Computed values

| compound | symmetry | system | theory | remark | result | measured |
|---|---|---|---|---|---|---|
| cubic Rb-Pt compound Rb2Pt | Fm-3m | with the lattice vectors of K2Pt | LDA | - | theoretical smallest valence-to-conduction band gap at the same k-point 1.661 eV | - |
| C10H14O4Pt | P-1 | at 3 GPa | DD-RSH-CAM | - | theoretical smallest valence-to-conduction band gap at the same k-point 5.037 eV | - |
| hexagonal NaBC | P-6m2 | - | HSE06 | - | theoretical smallest valence-to-conduction band gap at the same k-point 1.807 eV | - |
| monoclinic SbNO | Cc | - | DSH | - | theoretical smallest valence-to-conduction band gap at the same k-point 4.464 eV | - |
| Be2Si2P3As | C2 | - | PBEsol | - | theoretical smallest valence-to-conduction band gap at the same k-point 0.956 eV | - |
| InAlN2 | P3m1 | - | GW (G₀W₀@r2SCAN) | - | theoretical smallest valence-to-conduction band gap at the same k-point 2.164 eV | Al0.5In0.5N (alloy, wurtzite, P63mc): optical gap 2.56 eV (film, sputtered on sapphire, degenerate n-type 10^20-10^21 cm-3, Burstein-Moss shifted) |
| tetragonal Na2H4InO4I | P4/nmm | - | HSE06 | - | theoretical smallest valence-to-conduction band gap at the same k-point 4.416 eV; reciprocal of the direction-averaged inverse hole effective mass 1.570 m0 | - |
| tetragonal Ga2PBi | I-42d | - | HSEsol | - | theoretical smallest valence-to-conduction band gap at the same k-point 0.595 eV | - |
| rhombohedral LiMgSeCl | R3m | - | DD-PBE0 | - | theoretical smallest valence-to-conduction band gap at the same k-point 5.045 eV | - |
| tetragonal ordered In0.5Ga0.5N | I-42d | biaxially strained by +1% in the (001) plane | r2SCAN0 | - | theoretical smallest valence-to-conduction band gap at the same k-point 2.281 eV | In0.5Ga0.5N (alloy, wurtzite, P63mc): band gap 1.75 eV (film, 295 K, optical absorption) |
| orthorhombic cesium magnesium silver selenide (CsMgAgSe2) | Cmme | - | HSEsol | - | theoretical smallest valence-to-conduction band gap at the same k-point 2.970 eV | - |
| rutile PbO2 | - | biaxially strained by -1.2% in the (100) plane | GW (G₀W₀@PBEsol) | doubtful: the step to a band edge, which was taken from another method's bands, may not hold here | theoretical smallest valence-to-conduction band gap at the same k-point 0.444 eV | - |
| trigonal sodium iridium selenide (NaIrSe2) | P-3m1 | - | GAM | - | theoretical smallest valence-to-conduction band gap at the same k-point 0.980 eV | - |
| triclinic Cd2ZnC10N4O8H14Cl4 | P-1 | - | PBEsol+U | - | theoretical smallest valence-to-conduction band gap at the same k-point 2.591 eV | - |
| rhombohedral scandium indium aluminum nitride (Sc2InAlN4) | R3m | biaxially strained by +1.5% in the (0001) plane | r2SCAN | - | theoretical smallest valence-to-conduction band gap at the same k-point 2.124 eV | - |
| trigonal lithium silver lutetium sulfide (Li3AgLu4S8) | P-3m1 | - | HSE06 | - | theoretical smallest valence-to-conduction band gap at the same k-point 2.534 eV; optical transition energy (median) 7.130 eV | - |
| monoclinic Y2OS2 | P21/c | (001) face, 10.1 Å thick | HSE06 | - | theoretical smallest valence-to-conduction band gap at the same k-point 3.708 eV | - |
| tetragonal HfZrN2O | I4mm | under an applied pressure of 9 GPa | r2SCAN | - | theoretical smallest valence-to-conduction band gap at the same k-point 2.591 eV | - |
| Mg2Nb2O7 | C2/m | (010) surface, 4.4 Å film | optPBE-vdW | - | theoretical smallest valence-to-conduction band gap at the same k-point 3.757 eV | - |
| AlS | P63/mmc | - | r2SCAN+rVV10 | - | theoretical smallest valence-to-conduction band gap at the same k-point 2.695 eV | - |
| BaSnCl4 | P4/mmm | - | r2SCANh | - | theoretical smallest valence-to-conduction band gap at the same k-point 4.500 eV | - |
| triclinic C32H26P2O4 | P-1 | - | HSE06+D3(BJ) | - | theoretical smallest valence-to-conduction band gap at the same k-point 1.851 eV; Voigt–Reuss–Hill shear modulus 4.60 GPa; polycrystalline Young's modulus (Hill) 12.15 GPa; VRH Poisson's ratio 0.319 | - |
| orthorhombic InGa6As5Sb2 | Imm2 | - | HSEsol | - | theoretical smallest valence-to-conduction band gap at the same k-point 0.579 eV | - |
| 4H-Ge | - | -1.6% uniaxial deformation along [11-20] | HSE06 | - | theoretical smallest valence-to-conduction band gap at the same k-point 0.555 eV; E_strained − E_unstrained 2.687 meV/atom; uniaxial normal stress (compression negative) -2.368 GPa | - |
| ilmenite-type ZnTiO3 | - | uniaxial ε_[0001] = +2.25%, ε⊥ = 0 | rev-vdW-DF2 | - | theoretical smallest valence-to-conduction band gap at the same k-point 3.062 eV | unstrained ZnTiO3 (R-3): band gap 3.06 eV |
| orthorhombic gold cadmium mercury bromide (Au4CdHgBr8) | Amm2 | - | MN15-L | - | theoretical smallest valence-to-conduction band gap at the same k-point 2.033 eV | - |
| trigonal Cs2NiTeO6 | P-3m1 | under an applied pressure of 16 GPa | r2SCAN | - | theoretical smallest valence-to-conduction band gap at the same k-point 1.985 eV | - |
| BI3 | P63/m | at 2 GPa | r2SCAN+D3(BJ) | - | theoretical smallest valence-to-conduction band gap at the same k-point 2.763 eV | - |
| cubic barium hafnium lead oxide (BaHfPb2O6) | F-43m | - | HSE06 | - | theoretical smallest valence-to-conduction band gap at the same k-point 4.046 eV; optical transition energy (median) 8.516 eV | - |
| monoclinic Sn4Ge4SeSTe6 | Pm | biaxially strained by +1% in the (001) plane | LDA | - | theoretical smallest valence-to-conduction band gap at the same k-point 0.446 eV | - |
| monoclinic ordered MgS0.6Se0.4 | Cm | +2.4% biaxial strain in (001), no Poisson relaxation | HSE06 | - | theoretical smallest valence-to-conduction band gap at the same k-point 3.692 eV | - |
| orthorhombic SiC | Imm2 | biaxially strained by +1.5% in the (001) plane | SCAN0 | - | theoretical smallest valence-to-conduction band gap at the same k-point 3.355 eV | unstrained SiC (cubic, F-43m): smallest direct gap 6.0 eV (300 K) |